First-principles data

Crystal, Symmetry, observed, Theory, Remark, Result
CdBeS₂, Pna2₁, -, r2SCAN+rVV10, -, lattice thermal conductivity along a at 300 K by the Boltzmann equation in r2SCAN 7.41 W/(m K); lattice thermal conductivity along b at 300 K by the Boltzmann equation in r2SCAN 8.62 W/(m K); lattice thermal conductivity along c at 300 K by the Boltzmann equation in r2SCAN 7.52 W/(m K); free path beyond which half of the heat is carried at 300 K by the Boltzmann equation in r2SCAN 214.4 nm; mean lattice thermal conductivity with one isotope of each element at 300 K by the Boltzmann equation in r2SCAN 8.10 W/(m K); share of the heat-carrying phonons' scattering that is by four-phonon collisions at 300 K by the Boltzmann equation in r2SCAN 9.3 %
Ba4Ga5, P63/mmc, -, r²SCAN, -, resistivity times mean free path along worst axis 39.4 ×10⁻¹⁶ Ω m²
MgIr₄Zn₈, I4/mmm, -, r²SCAN, -, resistivity times mean free path along worst axis 16.4 ×10⁻¹⁶ Ω m²
BaSrZn2, P4/mmm, -, r²SCAN, -, mean Bader charge (Ba) 1.01 e; mean Bader charge (Sr) 1.25 e; mean Bader charge (Zn) -1.13 e
MgHg₃Se₄, Pc, -, r²SCAN, -, volume 28.8 Å³ per atom
NpTi2O6, C2/m, -, HSE, the magnetic order is undecided, largest atomic moment 2.63 μB; magnetisation 0.00 T; lead of parallel spins over the best other order 0.0 meV per magnetic atom
BaLu₂S₄, Fd3̄m, -, r²SCAN, -, static permittivity 12.7
IrGe, Pnma, formation enthalpy -66.2 kJ/mol (by direct synthesis calorimetry), the RPA on formation and cohesion (on r2SCAN's orbitals), -, cohesive energy by the RPA 5.87 eV per atom; formation energy by the RPA -0.317 eV per atom
Ni₂Cd₃Si, Fd3̄m, -, r²SCAN, -, density 8.84 g/cm³; energy above competing phases 86 meV/atom; cohesive energy 3.04 eV/atom; states at Fermi level 0.35 per eV per atom
CdZn₃S₄, P4̄3m, -, r²SCAN, -, density 4.334 g/cm³; mean distance to the nearest neighbour 2.369 Å; lattice constant a 5.511 Å; mean distance from the Cd site to its 4 nearest neighbours 2.506 Å
LuTiO₃I, C2/m, -, r2SCAN+rVV10, -, electron mass (along b) 3.1 m_e; electron mass (along a) 12 m_e
LaRhGa₅, P4/mmm, -, r²SCAN, -, colour CIELAB (L*) 82; colour CIELAB (a*) -2; colour CIELAB (b*) 3; colour CIELAB (C*) 3